Calculated properties

[r2SCAN] Mg5PtAu2 (space group Pbam, no. 55): mean Bader charge (Mg) = 1.56 e, mean Bader charge (Pt) = -3.05 e, mean Bader charge (Au) = -2.37 e
[HSE06] Sc2TiO5 (space group Cmc21), (010) surface, ending in O over O and ScTi, from the bulk band edges: surface ionization energy = 8.6 eV
[HSE06] AuIn5Se8 (space group C2, no. 5): theoretical least direct gap = 0.73 eV, theoretical band gap with spin-orbit coupling = 0.68 eV, theoretical least direct gap with spin-orbit coupling = 0.68 eV
[PBEsol] MnPtCu2 (space group P4/mmm, no. 123): elastic constant C12 = 154.2 GPa, elastic constant C13 = 149.2 GPa, elastic constant C33 = 225.8 GPa, elastic constant C44 = 106.2 GPa, largest spin moment on one atom = 3.807 μB, orbital moment of the most magnetic element = 0.010 μB
[PBEsol] CsNaMg2Sb2 (space group P4mm, no. 99): volume = 33 Å³/atom
[r2SCAN] AuAl (space group Pnma, no. 62): bulk modulus = 117 GPa
[PBEsol] cubic thorium(IV) oxide, external pressure of 6 GPa: theoretical band gap = 4.5 eV; vs measured: ThO2 (Fm-3m) at ambient pressure: band gap = 5.75 eV
[MACE-MPA-0+D3(BJ) (machine-learned potential)] Ga4Te3Se (space group P3m1), +1.5% shear strain between [0001] and [11-20] (remark: without LO-TO splitting): top optical phonon = 257 cm-1
[r2SCAN+rVV10 with HSE06 band edges] Fm-3m LuN(100) covered by P-4m2 Ga2AsP(001) [zincblende (100)], coincidence cell 2: valence offset (film less substrate) = 0.711 eV, conduction offset (film less substrate) = 1.41 eV
[r2SCAN] CrCo2InC (space group P4/mmm, no. 123): absorption of a small sphere in water (400 to 700 nm) = 16 μm²/μm³, absorption of a small sphere in water (700 to 1350 nm) = 4.9 μm²/μm³
[r2SCAN+rVV10] Sc2Hg2O (space group Fd-3m, no. 227): volume = 20 Å³/atom
[HSE06] β-B2O3 (space group Cmc21), (010) surface, 4.6 Å film: theoretical band gap = 8.2 eV; vs measured: bulk B2O3 (phase not stated): band gap = 9.0 eV
[r2SCAN] CaPt2 (space group P63/mmc, no. 194), manganese dissolved at low concentration (remark: it replaces Pt): heat of solution at saturation = 0.10 eV, change of volume = 0.5 Å³ per solute atom, solute moment = 4.0 μB
[r2SCAN] YTiSb (space group P4/nmm, no. 129): elastic constant (C11) = 129 GPa, elastic constant (C12) = 79.0 GPa, elastic constant (C13) = 52.3 GPa, elastic constant (C33) = 168 GPa, elastic constant (C44) = 51.9 GPa, elastic constant (C66) = 91.8 GPa
[TASK] monoclinic calcium dicarbide-II: theoretical smallest direct gap = 3.466 eV
[HSE06+D3] α-diarsenic tritelluride (space group C2/m, no. 12), +2% (001) biaxial strain, out-of-plane dimension fixed (remark: without LO-TO splitting): top optical phonon = 213 cm-1; vs measured: unstrained As2Te3 (alpha, monoclinic, C2/m): highest zone-centre phonon = 200 cm⁻¹ (powder, 300 K, Raman spectroscopy)